DFT results

crystal, space group, system, functional, remark, result, measured
Ba₃In₂Al₃, P6₃/mmc, -, r2SCAN meta-GGA, -, permittivity at 633 nm (ε1) 1.1; permittivity at 633 nm (ε2) 20, -
MnW₂Se₂S₄, Pc, -, r2SCAN+rVV10, -, hole density of states mass 2.3 m_e; effective density of valence states at 300 K 9e+19 per cm³; distance to the next valence band of its spin 0.00 eV, -
C₁₀H₈ClMnN₃O₂, P1̄, -, r2SCAN+rVV10 shifted to the HSE06 gap, -, onset of direct absorption at 1 per μm 3.60 eV; calculated onset above band gap 0.15 eV; onset of direct absorption at 10 per μm 4.69 eV; direct absorption at 589 nm 0.00 per μm; efficiency of an ideal solar cell 0.5 μm thick by direct absorption 0.6 %, -
Ti₄Mn₃Pd, P4/mmm, +1.6% uniaxial strain along [110], DFT-LDA, -, density of states within about 0.2 eV of the Fermi level 0.751 states/eV per atom; spin polarisation near the Fermi level -21.42 %; largest spin moment on one atom 0.339 μB, -
Ni₆IrPt, P4/mmm, -, SevenNet-l3i5 (machine-learned potential), -, lowest optical phonon at the zone centre (negative if imaginary) 91.97 cm⁻¹, -
SrLu2O4, Fd-3m, on the lattice of CaLu2O4, HSE06 hybrid DFT, -, calculated smallest direct gap 5.463 eV, -
BaCaSiS₄, P2₁/m, -, r2SCAN+rVV10, -, volume 24 Å³ per atom, -
C₂₀H₂₄BrNO₃, P1, -, r2SCAN+rVV10, -, "electrons per atom (filled shells, N 2p) 3.7; band centre from the valence band top (filled shells, N 2p) -3.56 eV; electrons per atom (filled shells, Br 4p) 5.0; band centre from the valence band top (filled shells, Br 4p) -2.24 eV", -
K₂LiMnP₂, Ibam, -, r2SCAN meta-GGA, -, site moments (Mn) 3.70 μB; site moments (P) -0.08 μB, -
MgPd₆Ag₂, P4₂/mnm, -, r2SCAN meta-GGA, -, plasma frequency 4.64 eV; rms Fermi velocity 4.27 ×10⁵ m/s; resistivity times mean free path 11.9 ×10⁻¹⁶ Ω m²; lowest plasma frequency 4.54 eV; highest plasma frequency 4.83 eV; resistivity times mean free path along best axis 10.3 ×10⁻¹⁶ Ω m², -
Hf2(PO4)2(SO4), Cc, -, r2SCAN meta-GGA, signs depend on the cell's orientation, Pockels coefficient (r42) -0.15 pm/V; Pockels coefficient (r33) 0.06 pm/V; Pockels coefficient (r31) 0.03 pm/V; Pockels coefficient (r21) 0.00 pm/V, -
C₁₃H₂₄ClNO, P1̄, -, r2SCAN+rVV10, -, electron density of states mass 11 m_e; effective density of conduction states at 300 K 9.4e+20 per cm³; distance to the next conduction band 0.12 eV; hole density of states mass 21 m_e; effective density of valence states at 300 K 2.4e+21 per cm³; distance to the next valence band 0.01 eV, -
wurtsalt ZnZrN₂, P3m1, n-type conduction, r2SCAN + spin-orbit coupling, -, Seebeck coefficient at 300 K (doping 1e+18 per cm³) -759 μV/K; Seebeck coefficient at 300 K (doping 1e+19 per cm³) -560 μV/K; Seebeck coefficient at 300 K (doping 1e+20 per cm³) -362 μV/K; Seebeck coefficient at 300 K (doping 1e+21 per cm³) -166 μV/K, -
HfZr₃Ta₂N₆, Cm, "neutral Hf-on-Ta antisite defect (site 1 of 2), 36-atom cell", r2SCAN meta-GGA, -, mean outward shift of the defect site's first shell of neighbours 0.040 Å; largest shift of a host atom 0.046 Å, -
K2MnIn2O6, C2/m, -, r2SCAN+U, -, distance to the next valence band of its spin 0.02 eV, -
ReSTe, P1̄, "free-standing 2D crystal, 3 layers", r2SCAN+D3(BJ), -, surface electron affinity 4.2 eV, -
CaSc2O4, Cmcm, "Zr on Sc's site, in the growth that favours it most", r2SCAN with HSE06 band edges, further charges may be stable, formation energy with Fermi level at valence band top (charge +1) -3.84 eV, -
NbRu₃P₂, Pmc2₁, -, r2SCAN meta-GGA, -, volume 14 Å³ per atom, -
Ba₅(BO₃)₃F, Pnma, -, HSE06 hybrid DFT, -, volume 16 Å³ per atom, "volume 16.12 Å³/atom (293 K, diffraction)"
Cd₂Pd₆B, Fm3̄m, -, HSE06 hybrid DFT, -, density of states within about 0.2 eV of the Fermi level 0.190 states/eV per atom, -
CdZnSn₂As₄, I4̄, at 300 K, r2SCAN+rVV10, -, frequency below which heat is carried (50%) 32 cm-1; frequency below which heat is carried (90%) 79 cm-1, -
CdIn₄P₄Se, R3m, -, r2SCAN+rVV10, -, bulk modulus 67 GPa, -
CsHg2GaSe4, I222, -, DFT-LDA, doubtful, hole mass (harmonic mean over directions) 1.197 m_e, -
Ca₂V₃O₈, C2/m, "calcium–vanadium anti-site defect pair, charge: 0", r2SCAN+U, -, energy to exchange two nearby atoms 2.57 eV, -
Ti₃NbV₈, R3m, -, r2SCAN meta-GGA, -, resistivity times mean free path along worst axis 16.3 ×10⁻¹⁶ Ω m²; spin polarisation of current 13 %, -
Hg₂SnSe₄, I4̄, n-type conduction, r2SCAN + spin-orbit coupling, "The undoped crystal's own electrons and holes change the coefficient by 10 μV/K or more up to 10¹⁸ per cm³ at 900 K, and the second set's often at heavier doping and lower temperature too. Those values hang on the gap, and on giving electrons and holes the same relaxation time. r2SCAN usually makes a gap too narrow. HSE06 gives these bands a gap of 0.91 eV", highest power factor over relaxation time (300 K) 1.1 ×10¹⁰ W/(m K² s); highest power factor over relaxation time (600 K) 2.9 ×10¹⁰ W/(m K² s); highest power factor over relaxation time (900 K) 5.4 ×10¹⁰ W/(m K² s), -
GdNi₂Si₂, I4/mmm, -, r2SCAN meta-GGA, -, shear modulus 75.1 GPa; Young's modulus 191 GPa; Poisson ratio 0.27; density 7.32 g/cm³; hydrostatic bulk modulus 142 GPa; universal anisotropy index 0.26, -
ZrPdGa₅, P4/mmm, -, r2SCAN meta-GGA, -, colour CIELAB (L*) 81; colour CIELAB (a*) 2; colour CIELAB (b*) 2; colour CIELAB (C*) 3, -
ordered SnTe₀.₂S₀.₈, C2/m, n-type conduction, r2SCAN + spin-orbit coupling, "The undoped crystal's own electrons and holes change the coefficient by 10 μV/K or more up to 10¹⁹ per cm³ at 300 K, up to 10²⁰ at 600 K and up to 10²⁰ at 900 K, and the second set's often at heavier doping and lower temperature too. Those values, of which some even have their sign reversed, hang on the gap, and on giving electrons and holes the same relaxation time. r2SCAN can close a real gap. HSE06 gives these bands no gap", Seebeck coefficient at 300 K (doping 1e+18 per cm³) -61 μV/K; Seebeck coefficient at 300 K (doping 1e+19 per cm³) -164 μV/K; Seebeck coefficient at 300 K (doping 1e+20 per cm³) -81 μV/K, -
Y2CuAgSe4, C2/m, C2/m order with 0% unlike pairs, HSE06 hybrid DFT, -, formation energy -1.4 eV per atom, -
VN₃S₂Cl₂, P1̄, -, r2SCAN+rVV10 shifted to the HSE06 gap, -, refractive index at 589 nm (at 30° from a) 1.83; refractive index at 589 nm (at 41° from b) 2.51; refractive index at 589 nm (at 12° from c) 2.99, -
CrSe₂, P3̄m1, -, r2SCAN+rVV10, -, elastic constant (C11) 109 GPa; elastic constant (C12) 35.7 GPa; elastic constant (C13) 30.0 GPa; elastic constant (C33) 57.7 GPa; elastic constant (C44) 15.2 GPa; elastic constant (C14) -6.2 GPa, -